Pr2Rh3Ge [R-3m, #166] by r²SCAN => volume 18.8 Å³ per atom
Ta4NbW [C2/m, #12] by GGA-PBEsol => volume 17.2 Å³ per atom
CaLaFeO4 [I4mm] by r²SCAN+U => volume 13.1 Å³ per atom
C15 UAl2 by r²SCAN (remark: doubtful) => volume 19.1 Å³ per atom
Nd3Au3As4 [I-43d, #220] by r²SCAN => volume 22.8 Å³ per atom
YIrGe2 [Cmcm, #63], at 3 GPa by HSEsol => volume 18.5 Å³ per atom
AgCuSn [Amm2] by r²SCAN => volume 18.6 Å³ per atom
Mg3Hg2Se3Te2 [Cm, #8] by HSE06 => volume 30.0 Å³ per atom
Sc2FeZn [P4/mmm, #123] by r²SCAN => volume 17.7 Å³ per atom
PaCm2O6 [Immm, #71] by r²SCAN => volume 13.4 Å³ per atom
U4Os7Be6 [Im-3m, #229] by r²SCAN => volume 14.6 Å³ per atom
K2Pb2S3 [C2/m, #12] by r²SCAN => volume 33.0 Å³ per atom
Mg4HgI8 [C2/m, #12] by r²SCAN+rVV10 => volume 34.6 Å³ per atom
BaCuAlF6 [P312], at 1.5 GPa by MACE-MPA-0 (machine-learned potential) => volume 15.5 Å³ per atom
LaPtSn [P-6m2, #187] by LAK => volume 26.2 Å³ per atom [experiment: LaPtSn (Pnma): volume 23.63 Å³/atom (diffraction)]
K2CuGa3Se6 [C2/c] by MS2 => volume 26.3 Å³ per atom [experiment: volume 26.18 Å³/atom (293 K, diffraction)]
SrCrFeP2 [I-4m2] by PET-OMat-S (machine-learned potential) => volume 17.5 Å³ per atom
KC [P-62m, #189] by LDA => volume 21.4 Å³ per atom [experiment: KC (C2/m): volume 32.07 Å³/atom (diffraction)]
Ti3Co8Al [P3m1] by r²SCAN (remark: doubtful) => volume 12.3 Å³ per atom
Hg4CdSSe4 [Imm2, #44] by r²SCAN => volume 28.8 Å³ per atom
(H3O)Cl·H2O [P21/c, #14] by r²SCAN+rVV10 => volume 9.5 Å³ per atom [experiment: volume 9.90 Å³/atom (diffraction)]
WMoRh2 [I4/mmm] by vdW-DF-cx => volume 14.5 Å³ per atom
CaCoRhP2 [I-4m2, #119] by r²SCAN => volume 15.0 Å³ per atom
Fe9Co2Pd [P4/mmm, #123] by SevenNet-0 (machine-learned potential) => volume 12.1 Å³ per atom